First-principles data

[r²SCAN] Bi2WO6 in No. 36: average volume per atom = 13.7 Å³ per atom; vs experimental value: Bi2WO6 (Pca21): volume 13.55 Å³/atom (diffraction)
[G0W0+BSE] CH4N2Se in No. 129: ground-state direct-exciton binding energy = 1.831 eV, n(589 nm) with excitonic effects = 1.774
[r²SCAN] Tm3Ni6Ga2 in No. 229: intraband plasma frequency Ω_p = 2.2 eV, root mean square electron velocity on the Fermi surface = 0.23 ×10⁶ m/s, density of states at the Fermi level for both spins = 0.55 per eV per atom, electron-phonon coupling strength = 0.37, transport electron-phonon coupling constant = 0.34, phonon energy at which the cumulative transport electron-phonon coupling reaches half its total = 15 meV
[PBEsol+DMFT] RuCo5Cu2 in No. 71, under +3% shear between [001] and [100]: maximum PM-phase persistent d-shell moment = 1.003 μB, largest instantaneous d-electron local moment = 1.681 μB, quasiparticle mass renormalisation = 2.542
[r²SCAN] Ga2TiO5 in No. 4: electron effective mass m* = 2.80 m_e
[r²SCAN] BaBiBS4(2 0 -1) surface in No. 12, Ba termination above S, from the bulk band edges: E_vac − E_VBM = 5.17 eV
[r2SCAN+rVV10] CdTe(110) [F-43m] covered by TiW(110) [Fd-3m] [bcc (110)] (remark: this method failed a lab check: work of separation): interfacial work of separation = 2.02 J m-2
[r2SCAN+rVV10] CuSe in P63mc: elastic shear modulus = 15 GPa, Young's modulus E = 41 GPa
[PET-MAD-S 1.6 (machine-learned potential)] CaCl2 in No. 225: average volume per atom = 25.1 Å³ per atom; vs experimental value: CaCl2 (Pnnm): volume 28.09 Å³/atom (diffraction)
[HSE06] a-Ta2O5, cerium on the tantalum site, avg. over sites (remark: this method missed its lab check; a learned potential made the glass): vertical trap level above the valence band edge for q = 0 → -1 = 2.74 eV, vertical trap depth below the conduction band edge for q = 0 → -1 = 2.14 eV, vertical trap level above the valence band edge for q = -1 → -2 = 4.49 eV, vertical trap depth below the conduction band edge for q = -1 → -2 = 0.39 eV, vertical trap level above the valence band edge for q = -2 → -1 = 2.04 eV, vertical trap depth below the conduction band edge for q = -2 → -1 = 2.84 eV
[r2SCAN+U] K3Cu2FeCl9 in No. 12: closest Cu–Cl contact distance = 2.35 angstrom, closest Fe–Cl contact distance = 2.35 angstrom, closest K–Cl contact distance = 3.17 angstrom
[rev-vdW-DF2] TiPtTe4 in No. 10: formation energy = -0.45 eV per atom
[r2SCAN+rVV10] Po(100) [Pm-3m] covered by LaCd(110) [Pm-3m]: interfacial work of separation = 1.97 J m-2, minimum distance across the interface d_min = 2.83 angstrom, contact potential difference Φ(LaCd) − Φ(Po) = -1.32 eV
[r²SCAN] PtCu4Au5 in No. 123: calculated bandgap energy = 0.00 eV
[r2SCAN+rVV10] Fm-3m Mg2Sn(110) on Pnma LaScO3(001): interfacial work of separation = 1.49 J m-2, minimum distance across the interface d_min = 1.96 angstrom, interface dipole (ID) = 1.49 eV
[r²SCAN] HfZrNb2Ge2 in No. 107: 4s orbital population per Ge atom (occupied states) = 1.3, DOS-weighted average of E − E_F over occupied Ge 4s states = -9.18 eV, 4p orbital population per Ge atom (occupied states) = 3.0, DOS-weighted average of E − E_F over occupied Ge 4p states = -3.06 eV